Calculated properties

* nitrogen trifluoride [P63mc]: the Bethe-Salpeter equation for an X-ray absorption spectrum (on r2SCAN's bands) cross-section at the first peak of the N K edge by the Bethe-Salpeter equation 25.943 Mb
* tantalum diarsenide [I4/mmm]: PET-OMAD-S (machine-learned potential) (remark: without LO-TO splitting) highest zone-center phonon 221 cm⁻¹; vs measured: TaAs2 (C2/m): highest zone-centre phonon = 286 cm⁻¹ (by Raman scattering, on a single crystal)
* HfIr3 [Pm-3m], +2.4% biaxial strain in the (001) plane: r2SCAN density of states within about 0.2 eV of the Fermi level 0.658 states/eV per atom, mean Fermi velocity 5.134 10⁵ m/s, Drude plasma energy (mean over directions) 5.875 eV, Drude plasma energy (in the basal plane) 5.725 eV, Drude plasma energy (along c) 6.163 eV, resistivity times mean free path, ρλ (mean over directions) 8.397 10⁻¹⁶ Ω m²
* BiPb3 [Pm-3m]: r2SCAN+rVV10 formation energy 0.02 eV per atom
* Pt2SrSb2 [P4/nmm]: r2SCAN density 10.23 g/cm³, energy above competing phases 2 meV/atom, cohesive energy 4.50 eV/atom, states at Fermi level 0.51 per eV per atom
* Ni3K2Se4 [Fddd]: r2SCAN+rVV10 volume 22.5 Å³ per atom
* cesium hexachlorotitanate [Fm-3m], -0.8% (001) biaxial strain: PBE theoretical band gap 2.22 eV; vs measured: Cs2TiCl6 (Fm-3m): optical gap = 2.54 eV (film, optical absorption onset)
* BiRb2O3 [C2]: r2SCAN volume 18.9 Å³ per atom
* NaCl-type scandium monosulfide, under 4 GPa: LDA volume 16.0 Å³ per atom; vs measured: ScS (Fm-3m) at ambient pressure: volume = 17.23 Å³/atom (diffraction)
* AuCsICl2 [I4/mmm]: HSE06 magnetic moment 0.00 μB per atom
* PtLuGe [Pnma]: r2SCAN density 13.24 g/cm³, energy above competing phases -84 meV/atom, cohesive energy 5.81 eV/atom, states at Fermi level 0.34 per eV per atom
* FeCmO3 [Pnma]: r2SCAN+U density 9.84 g/cm³, energy above competing phases -19 meV/atom
* rock salt strontium selenide: PBE electron effective mass 0.39 electron masses
* pyrite FeS2 [Pa-3], at 15 GPa: GLLB-SC theoretical band gap 1.33 eV
* SnCu8 [I4/mmm]: r2SCAN formation energy 0.04 eV per atom
* scheelite-type BaMoO4 [I41/a]: r2SCAN+rVV10 density 5.00 g/cm³, energy above competing phases -92 meV/atom, cohesive energy 6.06 eV/atom; vs measured: density = 4.975 g/cm³ (scheelite)
* Co3Cd2O8 [R-3m]: r2SCAN theoretical least direct gap 0.39 eV
* AlCuGe2As4 [I-4]: r2SCAN+rVV10 static dielectric constant 16.3
* Li2(NH3)CN2 [P1]: r2SCAN+rVV10 formation energy -0.55 eV per atom
* Al3Ni2Co2Fe [Pn-3m]: r2SCAN density 6.58 g/cm³, energy above competing phases 38 meV/atom, cohesive energy 4.77 eV/atom, states at Fermi level 0.21 per eV per atom
* TcAg2F6 [P42/mnm]: a test of r2SCAN's magnetic order (no splitting calculated) mean altermagnetic splitting in HSE06 0.000 eV
* 1T-TiSe2 [P-3m1], sheet, 2 layers: LDA cleavage energy 0.33 J/m²
* Hf2CrCN2 [P-3m1]: r2SCAN volume 11.0 Å³ per atom
* InNaCs2F6 [Fm-3m]: LDA volume 16.2 Å³ per atom; vs measured: volume = 17.65 Å³/atom (diffraction)